With DFT-r2SCAN, we obtain for La₂N₂S (C2/c, No. 15) a u_rms(La) along a at 298 K of 0.076 Å, a root mean square displacement (RMSD) of La along the crystallographic b axis at 298 K of 0.077 Å, an rms displacement of La along c at 298 K of 0.074 Å, a u_rms(N) along a at 298 K of 0.091 Å, a root mean square displacement (RMSD) of N along the crystallographic b axis at 298 K of 0.086 Å and an rms displacement of N along c at 298 K of 0.085 Å.
With r2SCAN+U, we obtain for CdUMoO₆ (P4₂nm, No. 102) a μ_0M_s of 0.19 T.
Calculations on Ba₂Sr₃CaO₆ (C2/m, No. 12) with rigid-ion Morse (force field) yield a volume of 17.6 A^3/atom.
Calculations on a neutral Ru vacancy in Ru2BiO6 (P-31m) (27-atom cell) with DFT-PBEsol yield an electronic density of states near the Fermi level (within about 0.4 eV) of 0.637 states/eV per atom.
With DFT-r2SCAN, we obtain for MnPd₁₂Cu₆ (R3̄, No. 148) a formation enthalpy of -0.13 eV atom⁻¹.
Calculations on Mg vacancy in MgZn3S4 (P-43m) with r2SCAN with HSE06 band edges (remark: further charges may be stable) yield a ZPL (e⁻ capture at q = -1) of 1.97 eV, a dFC (electron capture, initial charge state -1) of 0.54 eV, an avg. phonon energy (e⁻ capture at q = -1) of 25 meV, a lower bound on the Huang–Rhys factor S for electron capture in charge state -1 of 21.6, a classical barrier for nonradiative electron capture in the -1 charge state of 0.96 eV and an emission peak energy for radiative electron capture in charge state -1 of 1.43 eV.
Calculations on the (001) facet of Ruddlesden-Popper strontium orthotitanate (I4/mmm, No. 139) with the study of adsorption in HSE06+D4 (starting from r2SCAN's structures) yield a HSE06+D4 adsorption energy of chlorine of 0.30 eV.
With r2SCAN+SOC, we obtain for BaCa2Ti2H14 (I4/mmm) an electrical conductivity per relaxation time σ/τ of the undoped material at 900 K of 0.00015 ×10¹⁸ per Ω m s.
With MACE-MPA-0 (machine-learned potential), we obtain for Ti₃Cu₄Sn₂ (P6̄2m, No. 189) a wavenumber of the lowest-lying optical phonon at the Brillouin zone centre (negative if imaginary) of 52.13 cm^-1.
With r2SCAN+SOC, we obtain for CrFe₁₄Zn (Cmmm, No. 65) a MAE density of 0.40 MJ/m³, a magnetic anisotropy energy (MAE) of 0.032 meV per magnetic atom, a μ₀H_K of 0.49 T, a magnetic hardness parameter of 0.35, a theoretical maximum energy product of 606 kJ/m³ and a total spin magnetisation (μ₀M_spin) of 2.05 T.
With r2SCAN+rVV10, we obtain for Cs₂TlCl₃ (R3̄c, No. 167) a distance between the nearest thallium and chlorine atoms of 3.28 Å and a distance between the nearest cesium and chlorine atoms of 3.35 Å.
With HSE06+SOC, we obtain for the AlSb/InAs interface (substrate: GaSb(001)) a conduction-band edge of InAs above that of AlSb of -1.39 eV, a valence-band edge of AlSb above that of InAs of 0.195 eV, a computed energy gap of AlSb of 1.46 eV and a computed energy gap of InAs of 0.263 eV. When the interface of AlSb with InAs is measured, the conduction band offset is 1.35 eV (AlSb's edge is the higher, 300 K). When the interface of InAs with AlSb is measured, the valence band offset is 0.11 eV (AlSb's edge is the higher, 300 K).
Calculations on InPO₂S₂ (P1, No. 1) with HSE06+BSE yield a ground-state direct-exciton binding energy of 1.039 eV, an optical gap (lowest bright exciton) of 3.050 eV and a refractive index at 589 nm including excitonic effects of 2.117.
Calculations on chalcopyrite copper gallium telluride (I4̄2d, No. 122) with DFT-r2SCAN yield a κ_lat along the a axis at room temperature from the phonon Boltzmann equation in r2SCAN of 11.82 W m-1 K-1, a b-axis κl at room temperature obtained by solving the BTE with the r²SCAN functional of 11.82 W m-1 K-1, a r2SCAN BTE lattice thermal conductivity along c at room temperature of 11.86 W m-1 K-1, a phonon mean free path at 50% cumulative lattice thermal conductivity at room temperature (BTE, r2SCAN) of 170.9 nm, an isotope-pure κph at room temperature, averaged over directions (BTE, r2SCAN) of 12.07 W m-1 K-1 and a four-phonon (4ph) share of scattering among the phonons responsible for heat transport at room temperature from the Peierls–Boltzmann equation in r2SCAN of 15.0 %. As measured, it has a thermal conductivity of 7.4 W/(m K) (300 K) and a thermal conductivity of 0.064 W/(cm K) (chalcopyrite).
Calculations on Pt₆AgSn (P4/mmm, No. 123) with DFT-r2SCAN yield a PDOS(EF) of platinum 5d orbitals per eV per atom of Pt of 1.09, a PDOS(EF) of silver 4d orbitals per eV per atom of Ag of 0.26, a PDOS(EF) of tin 5s orbitals per eV per atom of Sn of 0.29 and a PDOS(EF) of tin 5p orbitals per eV per atom of Sn of 0.16.
With DFT-r2SCAN, we obtain for LaCu₂Si (R3̄m, No. 166) an elastic modulus c11 of 187 GPa, an elastic modulus c12 of 67.6 GPa, an elastic modulus c13 of 53.7 GPa, an elastic modulus c33 of 137 GPa, an elastic modulus c44 of 26.9 GPa and an elastic modulus c14 of 1.5 GPa.
Calculations on a Cu atom occupying a Mn lattice site (CuMn) (next to 3 Br and 3 Cl) in ordered MnClBr₀.₅I₀.₅ (Cm, No. 8) (substitution level 1/8) with DFT (LDA) (remark: doubtful: the moment doesn't fit the electron count, so bands are partly filled on this k-mesh) yield a computed widest band gap in the vicinity of the Fermi level of 0.673 eV and a computed E_LUMO − E_HOMO of 0.000 eV.
With r2SCAN-L, we obtain for Y₃ZrN₄ (Cmmm, No. 65) a volume of 13.8 A^3/atom.
With r2SCAN+rVV10, we obtain for ordered CrTeBr₀.₅Cl₀.₅ (Pmm2, No. 25) a density of states at the Fermi level of 0.19 per eV per atom.
Calculations on SrMgAu₄Zn₂ (R3̄m, No. 166) with DFT-r2SCAN yield a shear modulus of 21.3 GPa, a modulus of elasticity of 58.0 GPa, a Poisson's ratio of 0.36, a density of 10.7 g cm⁻³, a bulk modulus (K) of 67.9 GPa and a universal anisotropy of 2.8.
Calculations on Cs2CeHoSe4 (P-3m1) with r2SCAN+rVV10 yield a me* (DOS) of 0.96 mₑ, a 300 K effective density of conduction-band states NC of 2.4e+19 cm^-3, a splitting between the lowest CB and the next like-spin CB of 0.14 eV, an absolute energy difference between the majority- and minority-spin conduction band edges of 0.09 eV, an effective mass of a hole (m*h) of 36 mₑ and an effective hole mass for density of states calculations of 12 mₑ.
With DFT-r2SCAN, we obtain for YHf2Zr3N6 (C2/m) a shear modulus of 161 GPa, a modulus of elasticity of 398 GPa, a Poisson's ratio of 0.23, a density of 9.08 g cm⁻³, a bulk modulus (K) of 250 GPa and a universal anisotropy of 0.23.
With PET-MAD-S 1.6 (machine-learned potential), we obtain for a neutral Cu-site vacancy (VCu) in Sc₄Rh₃Cu (P4/mmm, No. 123) (pure-element reservoirs, 32-atom supercell) a defect formation energy of 1.21 eV.
With DFT-r2SCAN, we obtain for Ca₁₀(AsO₄)₆S (P3̄, No. 147) an energy above the ground-state hull of 0.0 meV per atom, a cohesion energy of 5.17 eV atom⁻¹ and a density of 3.69 g cm⁻³.
With r2SCAN+rVV10 with HSE06 band edges, we obtain for Ba2BiInS5 (Cmc21) a p-type doping limit above the VBM of -0.01 eV and an n-type Fermi-level limit below the conduction band edge of 0.23 eV.
Calculations on the (010) surface of Sr2CaGa2Ge2 (Immm) (9.2 Å film) with optB88-vdW (remark: doubtful: it includes the strain energy of another functional's geometry) yield a surface energy γ of 0.96 J/m^2.
With DFT-r2SCAN, we obtain for Ca₃Mn₃N₅ (P1̄, No. 2) an energy above the ground-state hull of 47 meV per atom, a cohesion energy of 4.49 eV atom⁻¹ and a density of 4.01 g cm⁻³.
With DFT-r2SCAN, we obtain for the (110) surface of CrB-type YCo (Cmcm) (ending in Y over Co) an azimuthally averaged tensile surface stress of 1.7 N/m.
With WC, we obtain for Nb₆FeRh (Pm3̄, No. 200) an electronic density of states near the Fermi level (within about 0.2 eV) of 0.759 states/eV per atom.
Calculations on Li₃Sc₃HfS₈ (R3̄m, No. 166) with DFT-r2SCAN yield an electron band mass of 0.73 mₑ.
Calculations on SrCa2Pd9 (R-3m) with DFT-r2SCAN yield an absorptive part of the interband relative permittivity at 3 eV of 9.3 and an absorptive part of the interband relative permittivity at 5 eV of 5.0.
Calculations on Y₂CoRu₃Si₄ (P4̄m2, No. 115) with DFT-r2SCAN yield a computed band gap of 0.00 eV.